Al4Fe5Si (No. 123), +1.5% biaxial strain in the (110) plane
functional: PET-OMat-S (machine-learned potential)
volume: 12 Å³/atom

HfO4Sr2 (No. 138)
functional: r²SCAN
volume: 15 Å³/atom

Ag2LiS4Sb (No. 82), +0.5% uniaxial strain along [110]
functional: r²SCAN
volume: 23 Å³/atom

Ba4CuZn (P4/mmm)
functional: optPBE-vdW
volume: 42 Å³/atom

Bi2Sb (No. 74)
functional: r²SCAN+rVV10
volume: 34 Å³/atom

BaZnOS (barium zinc oxysulfide) (No. 29)
functional: r²SCAN
volume: 21 Å³/atom
expt.: BaZnOS (Cmcm): volume = 19.47 Å³/atom (240 K, diffraction)

FeRbSe2 (No. 15)
functional: MACE-MPA-0 (machine-learned potential)
volume: 29 Å³/atom

BBr2KMgO3Zn (No. 146)
functional: HSE06
volume: 23 Å³/atom

PtS8Sn2Ti (No. 10)
functional: rev-vdW-DF2
volume: 21 Å³/atom

Co3O4Sr (No. 123)
functional: PBEsol
volume: 13 Å³/atom

CuMn3Cr2(PO4)6 (P1)
functional: r²SCAN+U
volume: 12 Å³/atom

BaCl6HgMg (No. 149)
functional: r²SCAN+rVV10
volume: 28 Å³/atom

MoP (P-6m2), -2% biaxial strain in the (11-20) plane
functional: HSE06
volume: 14 Å³/atom
expt.: unstrained MoP (P-6m2): volume = 14.35 Å³/atom (diffraction)

Ag2CuSn (No. 225)
functional: AM05
volume: 17 Å³/atom

C6H8Cl2CuN2 (No. 12)
functional: r²SCAN+rVV10
volume: 10 Å³/atom
expt.: volume = 10.72 Å³/atom (93 K, diffraction)

EuKNaO5Ta (No. 129)
functional: r²SCAN
volume: 15 Å³/atom
expt.: volume = 14.78 Å³/atom (294 K, diffraction)

CuLaNi4 (No. 65)
functional: r²SCAN
volume: 14 Å³/atom

Au2Pd3Sr (No. 191)
functional: r²SCAN
volume: 20 Å³/atom

AsSbSn2Sr (No. 12)
functional: r²SCAN+rVV10
volume: 30 Å³/atom

Cu3FeS4 (No. 121)
functional: r²SCAN
volume: 18 Å³/atom

double perovskite O6RuSr2Yb
functional: r²SCAN
volume: 13 Å³/atom

BeTe2Zn (No. 33)
functional: r²SCAN
volume: 25 Å³/atom

BaSe3SrZn (No. 62)
functional: r²SCAN+rVV10
volume: 28 Å³/atom

Hf2CN (P4/mmm)
functional: r²SCAN
volume: 12 Å³/atom

wurtzite BeS (P63mc)
functional: SCAN+rVV10
volume: 14 Å³/atom

As2K2O6Pu (No. 12)
functional: r²SCAN
volume: 19 Å³/atom

CaAlIn (I4/mmm)
functional: LDA
volume: 24 Å³/atom

Mo6NbTa5 (No. 71), -1.5% biaxial strain in the (100) plane
functional: PBEsol
volume: 16 Å³/atom

Ca2MgO3 (Immm), at 3 GPa
functional: vdW-DF-cx
volume: 12 Å³/atom

Cu5Nb6Rh (No. 12)
functional: PET-OMat-S (machine-learned potential)
volume: 15 Å³/atom

AlAuSe2 (No. 84)
functional: r²SCAN
volume: 29 Å³/atom

Hg2MgSe2Te (No. 119)
functional: PET-MAD-S 1.6 (machine-learned potential)
volume: 30 Å³/atom